Calculated properties

YAlN2 (No. 156) / DFT (PBEsol) / hole effective mass m_h* harmonically averaged over directions: 1.902 m_0 / G_H: 42.51 GPa / VRH-averaged elastic modulus E: 115.7 GPa / elastic modulus C11: 199.9 GPa / elastic modulus C12: 92.71 GPa
Ge2Si (No. 139), freestanding sheet, 4 monolayers / DFT (LDA) / cleaving energy: 0.9 J/m2
PbTh2N2 (I4/mmm) / DFT (r2SCAN) / formation enthalpy: -1.6 eV per atom
AlTeI7 (No. 7) / r²SCAN+D4 / formation enthalpy: -0.4 eV per atom
niningerite (MgS) / DFT (PBE) / incompressibility: 74 GPa; vs measured: bulk modulus 78.9 GPa (powder, high-pressure equation of state)
ScPb3S4 (No. 221) / DFT (LDA) (remark: doubtful: the cell and its end members may not have kept one structure) / mixing energy relative to ScS and PbS in the Fm-3m structure: 194.2 meV/atom
Sm3O3I2Cl (No. 67) / DFT (PBE) / ρ: 5.33 g/cc / formation energy with respect to competing phases: 5 meV/atom
CsBS2 (R-3c) / DFT (r2SCAN) / volume: 31 Å³ per atom